{"formula": "pyrite-type PtBi2", "sg": "Pa-3", "xc": "PBEsol + SOC", "Drude plasma energy [eV]": 2.1, "rms electron speed at E_F [×10⁶ m/s]": 0.49, "logarithmic moment ω_ln of the Eliashberg function [meV]": 8.5, "Allen–Dynes root-mean-square phonon frequency ω_2 [meV]": 11, "λ⟨(ħω)²⟩ [meV²]": 15, "phonon energy at 50% of the integrated e-ph coupling strength λ [meV]": 8.2}
{"formula": "1T-PtTe2", "measured": "plasma energy = 3.43 eV (in the basal plane, 10 K, Drude-Lorentz fit to infrared conductivity), plasma energy = 3.43 eV (in the basal plane, at 10 K, from infrared reflectivity, on a single crystal)", "xc": "PBEsol + SOC", "ω_p (E ∥ a) [eV]": 4.7, "plasma frequency ω_p along c [eV]": 4.2}
{"formula": "SmPtAs", "sg": "P63/mmc", "xc": "r2SCAN meta-GGA", "ω_p (E ∥ a) [eV]": 2.6, "plasma frequency ω_p along c [eV]": 2.6}
{"formula": "NiGaSn", "sg": "F-43m", "xc": "r2SCAN meta-GGA", "Drude plasma energy [eV]": 7.4, "rms electron speed at E_F [×10⁶ m/s]": 1.07, "logarithmic moment ω_ln of the Eliashberg function [meV]": 15, "Allen–Dynes root-mean-square phonon frequency ω_2 [meV]": 17, "λ⟨(ħω)²⟩ [meV²]": 100, "phonon energy at 50% of the integrated e-ph coupling strength λ [meV]": 17}